Task: estimate the DFT-PBEsol result for HfV2NbN4 in P-6m2.
Answer: softest optical mode frequency at q = 0 (negative if unstable) 92.17 1/cm

Task: estimate the MACE-MPA-0+D3(BJ) (machine-learned potential) result for LiO$_3$Br in R3m, rhombohedral (remark: without LO-TO splitting).
Answer: highest-frequency Γ mode without LO–TO splitting 717 1/cm

Q: What does rev-vdW-DF2 give for carbon (C) in R$\bar{3}$m, rhombohedral (-2% biaxial strain in the (0001) plane)?
A: The mean atomic volume is 9 Å³/atom.
As measured, unstrained C (Fd-3m) has a volume of 5.67 Å³/atom (313 K, diffraction).

Q: What does DFT-PBEsol give for a neutral Ni vacancy (next to 7 Fe and 5 Ni) in NiFe in Fmmm (32-atom cell, Ni-rich)?
A: The defect formation enthalpy ΔH$_f$ is 1.9 eV.

Q: What does DFT (r2SCAN) give for FeNi$_4$P in Cmcm, orthorhombic?
A: The maximum magnetic moment on an individual atom is 2.88 μB, the μ$_{0M}$ is 0.67 T, the absolute spin polarisation at the Fermi level is 44 % and the lowest energy among non-FM spin configurations, referenced to FM is 64 meV per magnetic atom.

Q: What does DFT-PBEsol give for AlB2-type niobium diboride in P6/mmm, hexagonal (at 4 GPa)?
A: The Debye temperature (elastic) is 901.0 K.
In the lab, NbB2 (P6/mmm) at ambient pressure shows a Debye temperature of 846 K (polycrystal, calorimetric, low-temperature specific heat).

Task: estimate the DFT code (r2SCAN) result for a crystal of GaAs with zinc doping of 10^19.21 per cm³, thermally annealed at 550 °C following 950 °C growth at anion share 0.45 under hydrogen at 10^−1 bar.
Answer: log10 of the p-type carrier density in 1/cm³ 19.21, acceptor ionization energy 0.0222 eV, log₁₀ of the charge carried by compensating defects in e per cm³ 13.23 and supersaturation Δμ -0.827 eV

Q: What does DFT (r2SCAN) give for NaMoS2 in No. 15?
A: The mean atomic volume is 19 Å³/atom.

Q: What does DFT (r2SCAN) give for Cd$_2$(CN$_2$)F$_2$ in C2/m, monoclinic?
A: The E$_{form}$ is -1.0 eV/atom.

Task: estimate the DFT-PBE result for YAlN2 in P3m1.
Answer: softest optical mode frequency at q = 0 (negative if unstable) 169.3 1/cm

Q: What does DFT-PBEsol give for IrO2 in P42/mnm (at 3 GPa)?
A: The unit cell dimension a is 4.453 Å, the c lattice constant is 3.149 Å, the crystal density is 11.93 g/cc, the nearest-neighbor distance averaged over all atoms is 1.946 Å, the shortest O–neighbor distance in the first coordination shell is 1.946 Å and the d$_{max}$ from O to its first coordination shell is 1.981 Å.
Experiment gives IrO2 (rutile, P42/mnm) at ambient pressure a = 4.49, c = 3.14 Å. Experiment gives IrO2 (tetragonal, P42/mnm) at ambient pressure a density of 11.66 g/cm³.

Q: What does HSE06 with spin-orbit coupling give for rhombohedral bismuth(III) telluride in R$\bar{3}$m, rhombohedral?
A: The computed electronic band gap is 0.1 eV.
Measurements on it find a band gap of 0.15 eV (0 K).

Task: estimate the r2SCAN+rVV10 result for NaAg2PS4 in I-42m.
Answer: net magnetic moment μ 0.0 μ_B/atom

Task: estimate the Quantum ESPRESSO (PBE, equivalent core) result for the H$_2$N–Si–S–Si(O)–OH surface dimer under +1% strain.
Answer: O 1s core-level shift 0.36 eV, ΔBE(Si 2p, left atom) 1.05 eV and Si 2p XPS shift of the right-hand atom 1.94 eV

Task: estimate the r2SCAN+rVV10 result for SrThF6 in P42/m (no spin).
Answer: E$_{form}$ -4.4 eV/atom

Task: estimate the DFT (r2SCAN) result for MnRhBi in F$\bar{4}$3m, cubic.
Answer: maximum magnetic moment on an individual atom 4.10 μB, μ$_{0M}$ 0.00 T, absolute spin polarisation at the Fermi level 0.0 % and lowest energy among non-FM spin configurations, referenced to FM -9.3 meV per magnetic atom

Task: estimate the DFT (r2SCAN) result for NbMoHfC in P-6m2.
Answer: E$_{form}$ -0.2 eV/atom

Task: estimate the DFT (r2SCAN) result for La$_2$MoO$_6$ in Ccce, orthorhombic.
Answer: crystal density 5.78 g/cc, energy relative to competing phases -66 meV/atom and cohesive energy per atom 6.57 eV/atom

Q: What does hybrid DFT (HSE06) give for K$_4$NaNb$_3$O$_{10}$ in Cm, monoclinic?
A: The computed electronic band gap is 4.7 eV.

Task: estimate the HSE06@PBE result for cristobalite-like germanium(IV) selenide in I$\bar{4}$2d, tetragonal.
Answer: computed minimum direct energy gap 2.521 eV
As measured, GeSe2 (P21/c) has a band gap of 2.74 eV (at an unstated temperature).

Task: estimate the DFT-PBEsol result for zincblende boron monoarsenide (+3% biaxial strain in the (001) plane, other dimensions held).
Answer: nearest-neighbor distance averaged over all atoms 2.109 Å, shortest As–neighbor distance in the first coordination shell 2.109 Å and d$_{max}$ from As to its first coordination shell 2.109 Å

Q: What does DFT (r2SCAN) give for NbGa2 in Cmmm?
A: The net magnetic moment μ is 0.0 μ_B/atom.

Q: What does DFT (r2SCAN) give for Cu6FeO8 in Fm-3m?
A: The maximum magnetic moment on an individual atom is 3.98 μB, the μ$_{0M}$ is 0.25 T, the absolute spin polarisation at the Fermi level is 15 % and the lowest energy among non-FM spin configurations, referenced to FM is 34 meV per magnetic atom.

Q: What does r2SCAN+rVV10 give for Na$_3$AlAs$_2$ in Ibam, orthorhombic?
A: The static dielectric constant is 14.

Task: estimate the DFT-PBE result for Mo$_2$CGe in P$\bar{6}$m2, hexagonal.
Answer: mean atomic volume 13 Å³/atom

Task: estimate the PBEsol on HSE06 bands+SOC result for cadmium(II) telluride (CdTe) (at 1.5 GPa).
Answer: directionally averaged electron mobility at 300 K 1338 cm²/Vs and 300 K hole mobility μ$_p$, avg. over crystal directions 118.5 cm²/Vs
Experimentally, CdTe (F-43m) at ambient pressure has a hole mobility of 100 cm²/(V s) (maximum value). Experimentally, CdTe (zincblende, F-43m) at ambient pressure has an electron mobility of 1000 cm²/(V s) (300 K).

Q: What does hybrid DFT (HSE06) give for Cd$_2$Si$_2$SbAs$_3$ in C2, monoclinic?
A: The E$_{form}$ is -0.1 eV/atom.

Task: estimate the DFT (r2SCAN) result for lithium tetrahydridoberyllate (Li$_2$BeH$_4$) in P2$_1$/c, monoclinic.
Answer: crystal density 0.69 g/cc, energy relative to competing phases 12 meV/atom and cohesive energy per atom 2.67 eV/atom

Task: estimate the r2SCANh result for Fr5Co2O7 in Fmm2.
Answer: E$_g$ (r2SCANh) 1.77 eV and minimum direct gap minus fundamental gap from r2SCANh 0.34 eV

Task: estimate the r2SCAN+rVV10 result for Ruddlesden–Popper Li$_2$SrTa$_2$O$_7$ in I4/mmm, tetragonal.
Answer: crystal density 6.84 g/cc, energy relative to competing phases -1 meV/atom and cohesive energy per atom 6.57 eV/atom

Task: estimate the MACE-MPA-0 (machine-learned potential) result for TaNbC$_2$ in P$\bar{6}$m2, hexagonal.
Answer: softest optical mode frequency at q = 0 (negative if unstable) 116.6 1/cm

Q: What does DFT (r2SCAN) give for MnFeGe in P4/nmm, tetragonal?
A: The E$_{form}$ is -0.1 eV/atom.